Calculated properties

Cs3Fe2Cl9 (P6_3/mmc, #194) was studied in r2SCAN+U+rVV10, where its calculated Eg^dir equals 2.37 eV.
SrCu2O2 (I4_1/amd, #141) was studied in r²SCAN, where its calculated Eg^dir equals 2.12 eV. When it is measured, the band gap is 3.3 eV.
InS (P6_3/mmc, #194) was studied in r²SCAN, where its calculated Eg^dir equals 1.34 eV. As measured, InS (orthorhombic, Pnnm) has a smallest direct gap of 2.58 eV (single crystal, 10 K, optical absorption).
FeVMoO7 (P2/m, #10) was studied in PBE, where its calculated Eg^dir equals 1.36 eV.
Within r²SCAN, NiNb2O6 (P4_2/mnm, #136) is found to have a calculated Eg^dir of 2.30 eV. Experimentally, NiNb2O6 (columbite-type orthorhombic, Pbcn) has a band gap of 2.2 eV.
Zn2(HPO3)2·5H2O (P-1, #2) was studied in HSE06, where its calculated Eg^dir equals 7.11 eV.
NaBiF4 (P4/mmm, #123) was studied in PBE, where its calculated Eg^dir equals 4.80 eV.
Within HSE06, Li3Ge4Cl11 (C2, #5) is found to have a calculated Eg^dir of 3.28 eV.